DFT results

| Crystal | Symmetry | System | Functional | Result | experiment |
|---|---|---|---|---|---|
| orthorhombic Li4B2O5 | Pca21 | - | HSE06 | calculated smallest valence-to-conduction band separation at the same k-point 6.34 eV | - |
| trigonal BaSrMgCl6 | P-31c | - | HSE06 | calculated smallest valence-to-conduction band separation at the same k-point 6.72 eV; calculated band gap in the presence of spin-orbit coupling 6.71 eV | - |
| cubic Ba2LuNbO6 | Fm-3m | - | HSE06 | calculated smallest valence-to-conduction band separation at the same k-point 4.53 eV; calculated band gap in the presence of spin-orbit coupling 4.50 eV; calculated lowest direct energy gap with spin–orbit effects 4.50 eV | - |
| orthorhombic CaCuPuS3 | Cmcm | - | r2SCAN | calculated smallest valence-to-conduction band separation at the same k-point 0.68 eV | - |
| rhombohedral Gd6PoO12 | R-3 | - | r2SCAN | calculated smallest valence-to-conduction band separation at the same k-point 1.64 eV; calculated band gap in the presence of spin-orbit coupling 1.54 eV | - |
| NaLuS2 | R-3m | on the r2SCAN structure | HSE06 | calculated smallest valence-to-conduction band separation at the same k-point 4.34 eV | - |
| monoclinic HgGaAlTe2Se2 | C2 | - | HSE06 | calculated smallest valence-to-conduction band separation at the same k-point 1.59 eV; calculated band gap in the presence of spin-orbit coupling 1.35 eV; calculated lowest direct energy gap with spin–orbit effects 1.42 eV | - |
| monoclinic Pb3GeO5 | P21 | - | HSE06 | calculated smallest valence-to-conduction band separation at the same k-point 3.40 eV; calculated band gap in the presence of spin-orbit coupling 3.14 eV; calculated lowest direct energy gap with spin–orbit effects 3.25 eV | - |
| defect chalcopyrite mercury gallium sulfide | - | - | HSE06 | calculated smallest valence-to-conduction band separation at the same k-point 2.70 eV | smallest direct gap = 2.84 eV |
| orthorhombic MgMnVO4 | C2221 | - | HSE06 | calculated smallest valence-to-conduction band separation at the same k-point 2.68 eV | - |
| Sr3MgRu2O9 | P-3m1 | - | HSE06 | calculated smallest valence-to-conduction band separation at the same k-point 2.62 eV | - |
| rhombohedral ordered Ga0.75Al1.25O3 | R3 | - | HSE06 | calculated smallest valence-to-conduction band separation at the same k-point 6.43 eV; calculated band gap in the presence of spin-orbit coupling 6.36 eV; density 5.01 g/cm^3; formation energy with respect to competing phases 19 meV atom⁻¹ | - |
| tetragonal Rb2Eu2SbAs | P4mm | - | HSE06 | calculated smallest valence-to-conduction band separation at the same k-point 1.49 eV | - |
| CaAl2TiO6 | C2/c | - | HSE06 | calculated smallest valence-to-conduction band separation at the same k-point 5.68 eV; calculated band gap in the presence of spin-orbit coupling 5.62 eV | - |
| tetragonal Li2ZnSnSe4 | I-4 | - | HSE06 | calculated smallest valence-to-conduction band separation at the same k-point 2.56 eV | Li2ZnSnSe4 (Pc): band gap = 2.0 eV (powder, diffuse reflectance) |
| triclinic barium pyroarsenate (Ba2As2O7) | P-1 | - | HSE06 | calculated smallest valence-to-conduction band separation at the same k-point 5.61 eV; calculated band gap in the presence of spin-orbit coupling 5.59 eV | - |
| monoclinic KBeSbSe3 | P21/m | - | r²SCAN+rVV10 | calculated smallest valence-to-conduction band separation at the same k-point 1.91 eV; calculated band gap in the presence of spin-orbit coupling 1.59 eV | - |
| triclinic Hg2NpO4 | P-1 | - | HSE06 | calculated smallest valence-to-conduction band separation at the same k-point 2.08 eV; calculated band gap in the presence of spin-orbit coupling 1.82 eV | - |
| monoclinic Na3AmF6 | P21/c | - | r2SCAN | calculated smallest valence-to-conduction band separation at the same k-point 0.95 eV; calculated band gap in the presence of spin-orbit coupling 0.74 eV | - |
| monoclinic C8H4CaO4 | P21/c | - | HSE06 | calculated smallest valence-to-conduction band separation at the same k-point 5.19 eV; calculated band gap in the presence of spin-orbit coupling 5.16 eV | - |
| InI2 | Pnna | - | HSE06 | calculated smallest valence-to-conduction band separation at the same k-point 2.83 eV; density 4.33 g/cm^3; formation energy with respect to competing phases 7 meV atom⁻¹ | density = 4.71 g/cm³ (298 K) |
| monoclinic Na3TcBr7 | Cm | - | HSE06 | calculated smallest valence-to-conduction band separation at the same k-point 2.30 eV | - |
| C22H22Ag2N8O6S2 | P-1 | - | HSE06 | calculated smallest valence-to-conduction band separation at the same k-point 3.76 eV; calculated band gap in the presence of spin-orbit coupling 3.74 eV | - |
| rhombohedral Zn3In2S6 | R3 | - | HSE06 | calculated smallest valence-to-conduction band separation at the same k-point 2.60 eV | Zn3In2S6 (P3m1): band gap = 2.8 eV (optical absorption) |
| tetragonal AgCdInF6 | P42nm | - | HSE06 | calculated smallest valence-to-conduction band separation at the same k-point 3.14 eV; calculated band gap in the presence of spin-orbit coupling 2.93 eV | - |
| monoclinic CaLaCrWO6 | Pc | - | HSE06 | calculated smallest valence-to-conduction band separation at the same k-point 1.37 eV | - |
| trigonal Ag2FeAlO4 | P-3m1 | - | HSE06 | calculated smallest valence-to-conduction band separation at the same k-point 2.60 eV | - |
| rhombohedral MgIn4P4Te | R3m | - | HSE06 | calculated smallest valence-to-conduction band separation at the same k-point 1.21 eV | - |
| orthorhombic RbY(TeO3)2 | Pnma | geometry: r2SCAN | HSE06 with spin-orbit coupling | calculated smallest valence-to-conduction band separation at the same k-point 4.28 eV | - |
| orthorhombic magnesium selenate (MgSeO4) | Pnma | - | HSE06 | calculated smallest valence-to-conduction band separation at the same k-point 5.72 eV; calculated band gap in the presence of spin-orbit coupling 5.63 eV | - |
| tetragonal Cs2KSr2Cl7 | I4/mmm | - | r²SCAN+rVV10 | calculated smallest valence-to-conduction band separation at the same k-point 5.50 eV | - |
| rhombohedral P2TeSe6 | R3 | - | r²SCAN+rVV10 | calculated smallest valence-to-conduction band separation at the same k-point 1.63 eV; calculated band gap in the presence of spin-orbit coupling 1.30 eV | - |